Computed values

When Rh5Sn (space group Cmmm) is calculated with r2SCAN meta-GGA, the DOS at the Fermi level (SOC included) is 1.12 per eV per atom.
We ran HSE06 hybrid DFT on FeZrBr6 (space group C2/c, No. 15) and found that its theoretical band gap E_g is 3.1 eV.
When Sr2HfPbSe6 (space group P4mm, No. 99) is calculated with DFT-LDA, the N(E) within ~0.2 eV of E_F is 0.471 states/eV per atom.
In the lab, CrSbSe3 (Pnma) shows a saturation moment per atom of 0.6 μB (polycrystal, saturation magnetisation by VSM at 1.8 K). We ran r2SCAN with spin–orbit coupling on CrSbSe3 (space group P21/m, No. 11) and found that its magnetic anisotropy energy density is 0.092 MJ/m³, its magnetic anisotropy energy (MAE) is 0.069 meV per magnetic atom, its anisotropy field is 0.80 T, its magnetic hardness parameter κ is 1.18, its theoretical maximum energy product is 17 kJ/m³ and its magnetization due to electron spin is 0.29 T.
We ran r2SCAN meta-GGA on D019 MoCo3 and found that its per-atom electron population of the occupied Mo(4d) states is 5.4, its normalized first moment of the occupied Mo 4d projected density of states about E_F is -3.28 eV, its per-atom electron population of the occupied Co(3d) states is 7.8 and its normalized first moment of the occupied Co 3d projected density of states about E_F is -2.34 eV.
When CsXeF7 (space group P213) is calculated with r2SCAN meta-GGA, the longitudinal e_max is 0.08 C/m², the piezoelectric coefficient d_33 maximized over crystal orientation is 5.6 pC/N, the maximum shear piezoelectric coefficient d is 9.7 pC/N, the unsigned hydrostatic piezo coefficient d_h is 0.0 pC/N, the longitudinal g_max is 95.3 mV m/N and the maximum k_t² is 0.4 %.
When BaTm2S4 (space group Pnma, No. 62) is calculated with r2SCAN+rVV10, the Tm–S nearest-neighbor distance is 2.65 Å and the Ba–S nearest-neighbor distance is 3.16 Å.
When Ta2Ni3 (space group P4/nmm) is calculated with revTPSS, the theoretical band gap E_g is 0.0 eV.
When ScAlCO (space group P63mc, No. 186) is calculated with derived from AMSET without the carriers' screening of phonons (r2SCAN's bands fitted to HSE06's, with spin-orbit coupling), and from the phonons' Boltzmann equation (r2SCAN), the maximum n-type thermoelectric figure of merit at 900 K (κ_L scaled from 300 K) is 0.22.
When Ag3Ge (space group Pmmn) is calculated with r2SCAN meta-GGA, the volume is 17 Å3/atom.
When FeRh5Ga4 (space group P4/mmm, No. 123) is calculated with r2SCAN meta-GGA, the hull distance is 17 meV atom⁻¹, the cohesion energy is 4.96 eV atom⁻¹ and the mass density is 10.46 g/cc.
When Sc3IrAu2 (space group P4/mmm, No. 123) is calculated with r2SCAN meta-GGA, the wavelength of the dip in reflectivity is 450 nm and the reflectivity at the dip wavelength is 28 %.
When holes in orthorhombic inverse perovskite Ca3SiO (space group Pnma, No. 62) is calculated with r2SCAN with spin–orbit coupling (remark: The undoped crystal's own electrons and holes change the coefficient by 10 μV/K or more up to 10¹⁸ per cm³ at 600 K and up to 10¹⁹ at 900 K, and the second set's often at heavier doping and lower temperature too. Those values hang on the gap, and on giving electrons and holes the same relaxation time. r2SCAN usually makes a gap too narrow. HSE06 gives these bands a gap of 0.62 eV), the 900 K Seebeck coefficient when doped to 1e+18 carriers per cubic centimeter is 80 uV/K, the 900 K Seebeck coefficient when doped to 1e+19 carriers per cubic centimeter is 243 uV/K, the 900 K Seebeck coefficient when doped to 1e+20 carriers per cubic centimeter is 184 uV/K and the 900 K Seebeck coefficient when doped to 1e+21 carriers per cubic centimeter is 70 uV/K.
When K6InS4 (space group P63mc, No. 186) is calculated with r2SCAN+rVV10, the In–S nearest-neighbor distance is 2.51 Å and the K–S nearest-neighbor distance is 3.20 Å.
When a bcc K (100)/monoclinic Ba2Bi2O5 (011) stack is calculated with r2SCAN+rVV10, the shortest interatomic distance across the interface is 2.53 Å and the interfacial dipole is 0.411 eV.
Measurements on Dy2O3 (Ia-3) find a bulk modulus of 150 GPa (293 K). We ran r2SCAN meta-GGA on A-type Dy2O3 and found that its pressure coefficient dω/dp of the highest optical phonon is 4.0 cm-1/GPa, its Grüneisen parameter of the highest-frequency mode is 1.20, its min. Grüneisen γ (modes ≥ 50 cm-1) is 0.91 and its bulk modulus B is 153 GPa.